DFT results

crystal	space group	case	method	remark	result	expt.
Tl3VO4	R3m	-	PBE	-	total magnetic moment per atom 0.00 Bohr magnetons per atom	-
herzenbergite (SnS)	-	-	r²SCAN+rVV10	-	mh* along the heaviest direction 3.65 m_e; VB1–VB2 splitting at the VBM 0.21 eV; minimum interband spacing to the next-higher band over near-edge electron states 0.72 eV; closest approach in energy of the top valence band to the next lower band around the VBM 0.00 eV; avg. intralayer hole eff. mass 0.33 m_e	hole mass 0.95 m_e (orthorhombic, density-of-states)
Ba₃Pb₂O₇	I4/mmm	-	r²SCAN	-	ρ 7.68 g/cc; energy relative to competing phases 6 meV/atom; crystal binding energy relative to isolated atoms 4.72 eV/atom	-
rutile SnO₂	-	-	r²SCAN	-	atomic volume 12.1 Å^3/atom	volume 11.92 Å³/atom (diffraction)
InAl₂NAs₂	I-4m2	+2% (001) biaxial strain, out-of-plane dimension fixed	r²SCAN	doubtful: the gap is so narrow that the bands may be crossed or inverted	theoretical band gap Eg 0.09 eV	-
Li₂FeO₃	R-3c	-	r²SCAN	-	largest atomic magnetic moment 3.13 μB; saturation magnetic polarisation Js 0.00 T; abs(P(EF)) 0.0 %; ferromagnetic stabilization energy relative to the lowest competing magnetic order -24 meV per magnetic atom	-
GeSi3	P-4m2	-	PBE	-	atomic volume 21.3 Å^3/atom	-
MoMn₂Ge₅	P-4n2	-	r²SCAN	-	atomic volume 15.5 Å^3/atom	-
ordered Ga₀.₇₅In₀.₁₂₅Al₀.₁₂₅N	P-42m	under biaxial strain of -1% in the (001) plane	HSE06@PBE	-	theoretical minimum direct band gap 2.803 eV	-
rock-salt ThP	-	-	r²SCAN	-	total magnetic moment per atom 0.00 Bohr magnetons per atom	-
Ta₂NiH	Cc	-	r²SCAN	-	formation energy from the elements -0.26 eV/atom	-
Co₂RhO₆	P-31m	-	r²SCAN	-	largest atomic magnetic moment 0.89 μB; saturation magnetic polarisation Js 0.12 T; abs(P(EF)) 99 %; ferromagnetic stabilization energy relative to the lowest competing magnetic order -22 meV per magnetic atom	-
LuPdCd	P-62m	wavelength: 633, thickness: 10	PBE	-	C*ab 10; solar absorptance of a flat surface 35 %; visible light transmittance of a film 10 nm thick 37 %; spectral width of the hyperbolic region 0.00 eV; absolute reflectance anisotropy between polarizations at 633 nm 1 points	-
ordered Ta₀.₅Nb₀.₅N	Pmm2	-	PBEsol	-	atomic volume 10.6 Å^3/atom	-
NbMoRhAl	P4mm	-	r²SCAN	-	DOS near EF (about ±0.2 eV) 0.809 states/eV per atom; mean Fermi velocity ⟨vF⟩ 2.882 10⁵ m/s; free-carrier plasma energy averaged over all directions 4.200 eV; intraband plasma frequency ωp (E ∥ ab) 4.565 eV; bare c-axis plasma frequency ωp,c 3.352 eV; bulk resistivity × MFP, directional mean 10.19 10⁻¹⁶ Ω m²	-
NaYSe₂	R-3m	-	HSE06@PBE	-	theoretical minimum direct band gap 3.810 eV	-
PbBi₂O₄	I4/mmm	-	r²SCAN+rVV10	-	ρ 9.19 g/cc; crystal binding energy relative to isolated atoms 3.94 eV/atom	-
Tl₂CdSnTe₄	I-42m	-	r²SCAN	-	electronic part of the relative permittivity (εel) 11.74	-
ordered W₀.₅Mo₀.₅S₀.₅Se₁.₅	Cm	2D sheet, 2-layer	PBE+D3(BJ)	-	cleavage energy Ecl 0.59 J m-2	-
3C-SiC grown at T = 2200 °C with anion share 1 and doped with Ga to a concentration of 10^16.5 cm^-3	-	-	r²SCAN	in holes, at the solubility limit	doping limit in cm⁻³ (log10) 20.05	-
CaCuGa	Pnma	-	r²SCAN	-	spectral width of the hyperbolic region 0.00 eV; C*ab 2; CIELAB L* 81; color coordinate a* -2; b* 0.00; smallest principal plasma frequency ħω_p 3.50 eV	-
In₂GaN₃	Cm	uniaxially strained by -2.4% along [001]	PBE	doubtful: the gap is so narrow that the bands may be crossed or inverted	theoretical minimum direct band gap 0.139 eV	-
ScNiBi	F-43m	lattice fixed to that of YNiBi	MS2	doubtful: the gap is so narrow that the bands may be crossed or inverted	theoretical minimum direct band gap 0.528 eV	-
HI	P-42₁c	-	r²SCAN+rVV10	-	ρ 3.79 g/cc; crystal binding energy relative to isolated atoms 1.88 eV/atom	HI (phase not stated): density 3.58 g/cm³ (corrected to 0 K)
layered α-LiAlO₂	-	-	PBEsol	-	lattice constant a 2.805 Å; length of lattice vector c 14.20 Å; ρ 3.393 g/cc; average nearest-neighbour interatomic distance 1.963 Å; shortest bond length from Li to its first coordination sphere 2.103 Å; first-shell Li bond distance (max.) 2.103 Å	a = 2.799, c = 14.18 Å (α), density 3.4 g/cm³ (α, theoretical density)
ordered PdCd₀.₅Zn₀.₅	I4/mmm	-	r²SCAN	-	r2SCAN square-wire resistivity ρ (w = 8 nm, T = 300 K) 12.5 μΩ·cm	-
B1 BaS	-	under biaxial strain of +0.8% in the (001) plane	PBE+D3(BJ)	without LO-TO splitting	top zone-centre optical mode 157 cm^-1	unstrained BaS (Fm-3m): highest zone-centre phonon 150 cm⁻¹ (infrared reflection TO mode)
PdIn2Sn2	P4bm	wavelength: 532, thickness: 10	PBE	-	C*ab 2; solar absorptance of a flat surface 21 %; visible light transmittance of a film 10 nm thick 18 %; spectral width of the hyperbolic region 0.00 eV; absolute reflectance anisotropy between polarizations at 532 nm 7 points	-
NbMo₂CN₂	P-6m2	-	PBE	-	atomic volume 10.5 Å^3/atom	-
ordered In₀.₅Ga₀.₅Te	P-3m1	-	PBE+D3(BJ)	doubtful: the gap is so narrow that the bands may be crossed or inverted	theoretical minimum direct band gap 0.158 eV	-
Sr3HfTi2O9	P4/mmm	at 12 GPa	PBE	-	theoretical minimum direct band gap 2.062 eV	-
Mn₂HF₃	Amm2	-	r²SCAN+U	-	largest atomic magnetic moment 4.06 μB; saturation magnetic polarisation Js 0.00 T; ferromagnetic stabilization energy relative to the lowest competing magnetic order -29 meV per magnetic atom	-